Computed values

In₅Sn₃ (space group Pmma, No. 51) | DFT-r2SCAN | transport spin polarisation Pt (negative for minority spin): 0.0 % | smallest unscreened plasma frequency for any polarisation direction: 1.65 eV | maximum directional plasma frequency ωp,max: 5.78 eV | ρλ: 23.3 10⁻¹⁶ Ω m² | ρλ along the best axis: 15.2 10⁻¹⁶ Ω m² | resistivity times electron mean free path along the axis where the product is largest: 109.3 10⁻¹⁶ Ω m²
Rh3B (space group Cmcm) | DFT-r2SCAN | cell volume per atom: 12.0 Å^3/atom
Mn₂RhTiO₆ (space group P1, No. 1) | r2SCAN+U | cell volume per atom: 10.7 Å^3/atom
3R-MoSSe, 2D slab, 1-layer | DFT-r2SCAN | directional harmonic mean hole mass ⟨1/mh*⟩⁻¹: 0.657 m0
Fe₂SbO₆ (space group P4₂nm, No. 102) | DFT-r2SCAN | cell volume per atom: 10.2 Å^3/atom
CoF (space group Fm-3m) | r2SCAN+U | maximum local magnetic moment: 1.94 μ_B | net magnetization: 0.00 T | absolute DOS spin polarization at EF: 0.0 % | E(lowest non-FM order) − E(FM): -5 meV per magnetic atom
hexagonal diamond Si (space group P63/mmc) | B3LYP | calculated band-gap energy: 1.68 eV; vs observed: band gap = 1.2 eV (4-layer polytype, optical transmission)
Pb₂Ru(CN)₆ (space group P-3, No. 147) | DFT-HSE06 | calculated band-gap energy: 4.63 eV
infinite-layer SrFeO₂ | r2SCAN+rVV10, averaged at 300 K | avg. mh*: 0.81 m0
WTiO₄ (space group P2/c, No. 13), (0 0 1) facet, slab thickness = 7.3 Å | DFT-PBE | surface formation energy: 1.05 J/m²
Zn₃BeTe₄ (space group P-43m, No. 215) | r2SCAN+rVV10 | formation energy per atom: -0.50 eV atom⁻¹
Li₃PdAl (space group R3m, No. 160) | DFT-r2SCAN | cell volume per atom: 14.7 Å^3/atom